Crystal	Space group	System	expt.	Method	Computed electronic band gap [eV]
CuAuF$_{6}$	R-3	shear strain of +4.5% between the [0001] and [11-20] directions	-	HISS	0.25
SrGeP2O8	C2/m	-	-	HSE06	6.45
SnPtS$_{2}$	Pc	-	-	r2SCAN+rVV10	0.38
Nb$_{4}$C$_{3}$	R3m	-	-	HSE12	0.00
ordered Cd$_{0.5}$Zn$_{0.5}$S	Pmn2$_{1}$	lattice parameters set to CdZnSe$_{2}$ values	-	HSE03	1.93
MnAlSi	I4mm	-	-	HSE06	2.04
LaPt2Ge2	I4/mmm	-	LaPt2Ge2 (P21/c): band gap 0 eV (a metal, no gap)	HSE06	0.00
BiTeCl	P63mc	-	band gap 0.7 eV (polar hexagonal layered, optical spectroscopy)	PBE0@PBE	2.36
Zr2NbSb	P4/mmm	-	-	PBEsol	0.00
rocksalt potassium iodide	-	at the r2SCAN+rVV10 geometry	band gap 6.0 eV (rocksalt)	HSE06	5.01
Ca2NiPtO6	P21/c	-	-	HSE06	0.00
CuPSe	Pnma	(001) surface, 5.4 Å film	-	HISS	0.00